Computed values

Q: What does HSE give for Pd₅Sn₇ in I4mm (-4.5% [100] uniaxial strain)?
A: The mean atomic volume is 20.7 A^3/atom.

Q: What does GGA-PBEsol give for Ag₂SnS₂Se in Cmc2₁?
A: The mean atomic volume is 24.6 A^3/atom.

In the lab, C8H21NO4S (P-1) shows a volume of 8.43 Å³/atom (295 K, diffraction).
Task: estimate the r²SCAN+rVV10 result for C₈H₂₁NO₄S in P-1.
Answer: mean atomic volume 7.9 A^3/atom

Task: estimate the r²SCAN result for MgAu8Ge2 in C2/m.
Answer: mean atomic volume 18.4 A^3/atom

Q: What does r²SCAN+rVV10 give for Cu4Bi2O in C2/m?
A: The mean atomic volume is 16.9 A^3/atom.

Q: What does r²SCAN give for Y2RuIrAl in Imm2?
A: The mean atomic volume is 20.1 A^3/atom.

Q: What does r²SCAN give for K2CuVS4 in Fddd?
A: The mean atomic volume is 24.8 A^3/atom.

Task: estimate the r²SCAN result for Ca₂Sn₃O₈ in C2/m.
Answer: mean atomic volume 13.9 A^3/atom

Q: What does SevenNet-l3i5 (machine-learned potential) give for silver tetracyanoborate in P-43m (-1% [001] uniaxial strain)?
A: The mean atomic volume is 19.4 A^3/atom.

Task: estimate the r²SCAN result for Sc₂NbNi₉ in P4/mmm.
Answer: mean atomic volume 12.2 A^3/atom

Task: estimate the r²SCAN result for HfTa₃P₂ in I4mm.
Answer: mean atomic volume 16.4 A^3/atom

Q: What does r²SCAN give for RbNaLiSb in R3m?
A: The mean atomic volume is 35.8 A^3/atom.

Task: estimate the r²SCAN+rVV10 result for Rb2LiInBr6 in Fm-3m.
Answer: mean atomic volume 30.6 A^3/atom

Q: What does PET-OMat-S (machine-learned potential) give for MnGa₄ in Im-3m (ε_biax = +1% in the (001) plane)?
A: The mean atomic volume is 17.9 A^3/atom.

Q: What does r²SCAN give for Li2ThGeSe4 in P2/m?
A: The mean atomic volume is 23.7 A^3/atom.

Q: What does MACE-MPA-0 (machine-learned potential) give for Fe₆PtPd in Fm-3m (+1.5% [001] uniaxial strain)?
A: The mean atomic volume is 13.1 A^3/atom.